[DFT-LDA] Sb2O5 (space group C2/c): cell length a = 12.615 Å, unit cell dimension b = 4.767 Å, lattice constant c = 5.414 Å, unit cell parameter beta = 103.87 deg [experimental value: a = 12.65, b = 4.78, c = 5.42 Å (powder, X-ray diffraction, on the paper's own axes)]